Calculated properties

At the DFT-r2SCAN level, Y2PdGa6 [No. 225] shows a ΔHf of -0.66 eV per atom.
According to r²SCAN+rVV10, glassy Zr0.77Al0.23OxNy (N/(N+O) = 0.28) (remark: a learned potential made the glass) has a Cahill minimum lattice thermal conductivity at 300 K of 1.1 W/(m K), a Cahill-Pohl minimum thermal conductivity at high temperature of 1.3 W/(m K), a compressional wave velocity of 6.21 km/s and a shear wave velocity of 3.29 km/s.
At the DFT-r2SCAN level, YPSe [No. 62] shows a ΔHf of -1.62 eV per atom.
According to DFT-r2SCAN, MoMgZn2 [No. 123] (lattice fixed to that of MoAgZn2) has an in-plane ρλ product of 8.618 10⁻¹⁶ Ω m² and a bulk resistivity × MFP, c direction of 13.77 10⁻¹⁶ Ω m².
According to DFT-r2SCAN, PdSe2 (palladium diselenide) [No. 60] has a width of the energy range where the principal components of Re ε differ in sign of 0.00 eV and an average interband dielectric loss factor ε″ over the 800–2500 nm band of 41.
At the r²SCAN+rVV10 level, ClO2F [Cc] shows a ΔE_hull of 6 meV/atom, a cohesive energy (E_coh) of 2.29 eV per atom and a mass density of 2.35 g cm⁻³.
At the r²SCAN+rVV10 level, Ba2HfTe2S2 [No. 139] shows an average volume per atom of 31.0 Å^3/atom.
According to DFT-r2SCAN, a (103) slab of Y2ScN3 [No. 71] (Y2ScN3-terminated, with Y2ScN3 beneath) has a mean in-plane tensile surface stress of 2.8 N/m.
According to M06-SX, Nb2MoCu [No. 123] has an electronic density of states near the Fermi level (within about 0.2 eV) of 0.524 states/eV per atom and an average Fermi velocity of 6.002 10⁵ m/s.
At the DFT-PBEsol level, Ti5Te4 [I4/m] shows an average volume per atom of 20.6 Å^3/atom. In the lab, it shows a volume of 21.65 Å³/atom (diffraction).
According to DFT-r2SCAN, SrPd2Al2 [No. 139] has a R at λ = 450 nm of 62 %, a R at λ = 550 nm of 80 %, a R at λ = 633 nm of 83 % and a R at λ = 650 nm of 84 %.
At the r²SCAN+SOC level, LaSc2In2Ga [No. 139] shows an average volume per atom of 23.8 Å^3/atom.
At the r²SCAN+rVV10 level, C14H21NO [No. 4] shows a band gap pressure coefficient of -22.1 meV/GPa, a calculated volume deformation potential of the band gap aV of 0.26 eV, a calculated logarithmic volume derivative of the minimum direct bandgap of 0.33 eV and an inverse volume compressibility of 11.8 GPa.
According to DFT-HSE06, Ca4MnN4 [No. 62] has a largest unsigned sphere-projected magnetic moment among manganese sites of 0.85 μ_B.
At the HSE06+D3 level, C10H18 [No. 14] (1 GPa) shows an a-axis length of 5.055 Å, a lattice constant b of 10.09 Å, a c lattice constant of 8.975 Å, a mass density of 1.195 g cm⁻³, a nearest-neighbor distance averaged over all atoms of 1.094 Å and a shortest bond length from H to its first coordination sphere of 1.090 Å. In experiments on C10H18 (P21/c), a = 5.264 Å (100 K, synchrotron powder X-ray diffraction, on the paper's own axes).
At the DFT-HSE06 level, W3Hg [No. 223] (remark: without LO-TO splitting) shows a maximum zone-center phonon frequency (no LO-TO splitting) of 187 cm⁻¹.